{"formula": "TlCdFCl2", "sg": "P21/m, monoclinic", "xc": "rev-vdW-DF2", "V/N [Å3/atom]": 25.1}
{"formula": "BaCaPt3Cu", "sg": "R3m, rhombohedral", "xc": "r2SCAN+SOC", "V/N [Å3/atom]": 19.4}
{"formula": "BaTeP2O8", "sg": "C2/m", "xc": "MACE-MPA-0 (machine-learned potential)", "V/N [Å3/atom]": 15.7}
{"formula": "Ca2AlTaO6", "sg": "Fm-3m, cubic", "xc": "DFT (r2SCAN)", "V/N [Å3/atom]": 11.3}
{"formula": "Mn2Nb3VO12", "sg": "Pc, monoclinic", "xc": "r2SCAN+U", "V/N [Å3/atom]": 11.4}
{"formula": "ordered In0.25Al0.75P", "sg": "Amm2, orthorhombic", "case": "+2% biaxial strain in the (100) plane", "xc": "OFR2", "V/N [Å3/atom]": 22.1}
{"formula": "1T-platinum ditelluride", "case": "-1% uniaxial strain along [11-20]", "xc": "DFT (LDA)", "V/N [Å3/atom]": 24.1, "expt.": "unstrained PtTe2 (P-3m1): volume 24.43 Å³/atom (diffraction)"}
{"formula": "PdPt2Sb2", "sg": "R-3m", "case": "+1% uniaxial strain along [11-20]", "xc": "SevenNet-0 (machine-learned potential)", "V/N [Å3/atom]": 20.5}
{"formula": "AgNiTe4", "sg": "P2/m, monoclinic", "xc": "r2SCAN+rVV10", "V/N [Å3/atom]": 24.6}
{"formula": "CaAu6Zn3", "sg": "P1, triclinic", "xc": "DFT (r2SCAN)", "V/N [Å3/atom]": 18.6}
{"formula": "Ga3BAs2Sb2", "sg": "Pmm2, orthorhombic", "xc": "DFT (r2SCAN)", "V/N [Å3/atom]": 23.1}
{"formula": "Y5Cu4Al", "sg": "P4/mmm, tetragonal", "xc": "r2SCAN+SOC", "V/N [Å3/atom]": 21.3}
{"formula": "ordered Rb2Se0.5Te0.5", "sg": "R-3m, rhombohedral", "xc": "vdW-DF3-opt1", "V/N [Å3/atom]": 45.3}
{"formula": "CaMgPd2Si2", "sg": "P-3m1", "case": "+0.5% uniaxial strain along [11-20]", "xc": "DFT-PBEsol", "V/N [Å3/atom]": 17.9}
{"formula": "Ti3Cu2In3", "sg": "P-62m, hexagonal", "xc": "SevenNet-0 (machine-learned potential)", "V/N [Å3/atom]": 17.7}
{"formula": "C13H8CuN4O6", "sg": "P-1, triclinic", "xc": "r2SCAN+rVV10", "V/N [Å3/atom]": 9.7}